Al2CuInO4 in No. 187, uniaxial ε_[11-20] = -2.25%, ε⊥ = 0
functional: DFT-PBEsol
energy relative to the unstrained cell: 5.847 meV/atom
uniaxial stress, positive in tension: -7.494 GPa

C11H11ClN2Sn in No. 2
functional: r²SCAN+rVV10
shear modulus: 4.7 GPa
Young's modulus: 12.4 GPa
Poisson ratio: 0.32
density: 1.95 g/cm³
hydrostatic bulk modulus: 10.8 GPa
universal anisotropy index: 3.9

Co7Hf2 in No. 69
functional: DFT (r2SCAN)
field gradient Vzz (Hf): 9.60 ×10²¹ V/m²
field gradient's asymmetry (Hf): 0.49
quadrupole coupling size (Hf): 782 MHz
highest NQR line (Hf): 163 MHz

CNAS (NbAl3Ca3Si2O14)
functional: r²SCAN, from the elastic constants
longitudinal sound speed of a polycrystal: 7.18 km/s
shear sound speed of a polycrystal: 3.80 km/s
Debye temperature from the elastic constants: 552 K

PuNi2O6 in No. 58
functional: r²SCAN+U
plasma frequency: 1.55 eV
rms Fermi velocity: 1.88 ×10⁵ m/s
resistivity times mean free path: 41.4 ×10⁻¹⁶ Ω m²
lowest plasma frequency: 0.70 eV
highest plasma frequency: 1.98 eV
resistivity times mean free path along best axis: 27.7 ×10⁻¹⁶ Ω m²

MnPbBr6 in No. 162
functional: r²SCAN+U+rVV10
field gradient Vzz (Br): 38.0 ×10²¹ V/m²
field gradient's asymmetry (Br): 0.55
quadrupole coupling size (Br): 284 MHz
highest NQR line (Br): 149 MHz

PdCr2Ta4Se12 in C2/m
functional: r²SCAN+rVV10
plasma frequency: 1.82 eV
rms Fermi velocity: 3.31 ×10⁵ m/s
resistivity times mean free path: 56.1 ×10⁻¹⁶ Ω m²
lowest plasma frequency: 0.66 eV
highest plasma frequency: 2.72 eV
resistivity times mean free path along best axis: 27.0 ×10⁻¹⁶ Ω m²

RuCa2P4 in No. 61
functional: DFT (r2SCAN)
mean electron effective mass: 0.44 electron masses

Ni2ZrSr in No. 123
functional: DFT (r2SCAN)
lowest optical phonon at the zone centre (negative if imaginary): 60.00 cm⁻¹

BaIn11Sn in C2/m
functional: DFT (r2SCAN)
field gradient Vzz (Ba): -3.58 ×10²¹ V/m²
field gradient's asymmetry (Ba): 0.97
quadrupole coupling size (Ba): 20.4 MHz
highest NQR line (Ba): 11.7 MHz
field gradient Vzz (Sn): -11.6 ×10²¹ V/m²
field gradient's asymmetry (Sn): 0.54

Cs2PdClBr3 in Amm2
functional: SevenNet-0 (machine-learned potential)
shear modulus (Hill average): 3.47 GPa
Young's modulus (Hill average): 9.06 GPa
Poisson's ratio (Hill average): 0.304
longitudinal speed of sound in a polycrystal: 1.866 km/s
transverse speed of sound in a polycrystal: 0.990 km/s
elastic Debye temperature: 93.79 K

Rh0.75Ir0.25O2 in No. 136, substitutionally disordered alloy
functional: DFT (r2SCAN)
mean sizes of spin moments in atomic spheres (Rh): 0.22 μB
mean sizes of spin moments in atomic spheres (Ir): 0.17 μB
mean sizes of spin moments in atomic spheres (O): 0.08 μB

Al9Ni2Ba in No. 191
functional: DFT (r2SCAN)
plasma energy (a): 3.8 eV
plasma energy (c): 4.5 eV

BiPtCa2 in No. 123
functional: r²SCAN+rVV10
nearest neighbours (Ca–Pt): 3.00 Å
nearest neighbours (Ca–Bi): 3.43 Å

Au(001) on MoO2(100) (tugarinovite structure)
functional: r²SCAN+rVV10
work of separation: 1.08 J/m²
work of adhesion (at most twice the metal's surface energy): 1.08 J/m²
contact angle: 103 degrees
spacing: 2.15 Å

spinel Cr2CdO4
functional: r²SCAN+U
rms displacement along one axis at 298 K (Cd): 0.074 Å
rms displacement along one axis at 298 K (Cr): 0.059 Å
rms displacement along one axis at 298 K (O): 0.071 Å

Ag8In in I4/mmm
functional: DFT (r2SCAN)
computed band gap: 0.00 eV

CrLi3O4 in No. 19
functional: r²SCAN+U
mean spins with what they induce (Cr): 1 μB

PdHf in No. 11
functional: vdW-DF2
formation energy: -0.63 eV per atom
expt.: PdHf (Cmcm): formation enthalpy = -134.8 kJ/mol, or -0.6986 eV/atom (high-temperature mixing calorimetry at 1400 K)

CuZn(110) on C(111) (diamond structure)
functional: r²SCAN+rVV10
remark: this method failed its lab check
work of separation: 1.01 J/m²
work of adhesion (at most twice the metal's surface energy): 1.01 J/m²
contact angle: 112 degrees

Al2MnCuBa2F14 in No. 15
functional: r²SCAN+U
energy above hull: 0.0 meV/atom
density: 4.67 g/cm³

InAuSr2 in No. 11
functional: DFT (r2SCAN)
field gradient Vzz (In): -10.3 ×10²¹ V/m²
field gradient's asymmetry (In): 0.18
quadrupole coupling size (In): 193 MHz
highest NQR line (In): 32.0 MHz

pyrochlore Zr2Pr2O7
functional: DFT (r2SCAN)
electronic permittivity: 4.45
ionic permittivity: 27.9
refractive index: 2.11
birefringence: 0.000
reflectance below the gap: 0.127
electronic polarisability: 19.9 Å³ per formula unit

Ti2Zn3O7 in No. 36
functional: DFT (r2SCAN)
field gradient Vzz (Ti): 2.45 ×10²¹ V/m²
field gradient's asymmetry (Ti): 0.39
quadrupole coupling size (Ti): 14.6 MHz
highest NQR line (Ti): 3.09 MHz

AlMgCaSr in No. 216
functional: DFT (r2SCAN)
states at the Fermi level: 0.56 per eV per atom

Sn6NiCo in No. 12
functional: DFT (r2SCAN)
computed band gap: 0.00 eV

HgAgLiI4 in No. 82
functional: r²SCAN+rVV10
highest NQR line (I): 167 MHz

Si2S3O in No. 5, +3% (010) biaxial strain
functional: hybrid DFT (HSE06)
longest distance from S to its first shell of neighbours: 2.147 Å
strain normal to the (010) plane: -1.203 %

Ba2Ca2BiSbN in I4mm
functional: r²SCAN+rVV10
quadrupole coupling size (Bi): 61.0 MHz
highest NQR line (Bi): 10.2 MHz
field gradient Vzz (Sb): 5.06 ×10²¹ V/m²
field gradient's asymmetry (Sb): 0.00
quadrupole coupling size (Sb): 66.4 MHz
highest NQR line (Sb): 19.9 MHz

AgNi4Sc in No. 216
functional: DFT (r2SCAN)
interband ε2 (0.5 eV): 93
interband ε2 (0.75 eV): 66
interband ε2 (1 eV): 51
interband ε2 (1.25 eV): 42
interband ε2 (1.5 eV): 36
interband ε2 (2 eV): 19

Rh2PtTe2 in No. 72
functional: DFT (r2SCAN)
states at the Fermi level per eV per atom of its element (Pt 5d): 0.21
states at the Fermi level per eV per atom of its element (Rh 4d): 0.40
states at the Fermi level per eV per atom of its element (Te 5s): 0.028
states at the Fermi level per eV per atom of its element (Te 5p): 0.17

Y2CBr2 in R-3m
functional: r²SCAN+rVV10
mean on site force constant (Y): 160 N/m
mean on site force constant (C): 123 N/m
mean on site force constant (Br): 76 N/m